Calculated properties

Task: estimate the r²SCAN result for melt-quenched amorphous Si–B–P–O (21.6 at.% Si, 11.1 at.% B, 2.1 at.% P and 65.2 at.% O) (remark: a learned potential made the glass).
Answer: εs 3.629

Q: What does r²SCAN give for VRhIrGa [#119]?
A: The bulk modulus B is 247 GPa.

Q: What does strained cells' stresses (r²SCAN) give for Zn3TeSe2 [#9] (temperature: 900, bands: hse06, carriers: holes, doping: 19)?
A: The P-wave modulus (AMSET input) is 97 GPa.

Task: estimate the r²SCAN result for the (10-11) surface of Hf3O [R-3c].
Answer: E_vac − EF 3.23 eV

Q: What does r²SCAN+rVV10 give for melt-quenched amorphous Si–Al–Ca–Ge–O (22.4 at.% Si, 6 at.% Al, 3.6 at.% Ca, 3.6 at.% Ge and 64.5 at.% O) (remark: a learned potential made the glass)?
A: The Born effective charge averaged over Al atoms is 2.68 e, the Born effective charge averaged over Ca atoms is 2.33 e, the Born effective charge averaged over Ge atoms is 3.21 e, the Born effective charge averaged over O atoms is -1.66 e and the Born effective charge averaged over Si atoms is 3.17 e.

Q: What does HSE06 give for Ti2WSi6 [#21]?
A: The density of states within about 0.2 eV of the Fermi energy is 0.216 states/eV per atom.

Task: estimate the HSE06 result for orthorhombic LaScO3 [#62].
Answer: computed Eg 5.86 eV
As measured, LaScO3 (Pnma) has a band gap of 6.0 eV (onset of optical conductivity).

Task: estimate the r²SCAN+rVV10 shifted to the HSE06 gap result for Rb2HgO [Cm].
Answer: refractive index along the b axis at 589 nm 1.62, RI at 589 nm (vibration direction 28° from a) 2.30 and refractive index (589 nm, 43° from c) 2.73

Task: estimate the r²SCAN result for YCo4Ga8 [#139].
Answer: computed Eg 0.00 eV

Q: What does r²SCAN+rVV10 give for MgGa2Se4 [#166]?
A: The formation energy is -0.91 eV per atom.

Task: estimate the r²SCAN+rVV10 result for Cs2SeBr6 [#225].
Answer: nearest-neighbour Se–Br distance 2.59 angstrom and nearest-neighbour Cs–Br distance 3.78 angstrom

Q: What does AM05 give for RbNbSe3 [#36] (+1% biaxial strain in the (001) plane) (remark: doubtful: the gap is so narrow that the bands may be crossed or inverted)?
A: The computed Eg is 0.04 eV.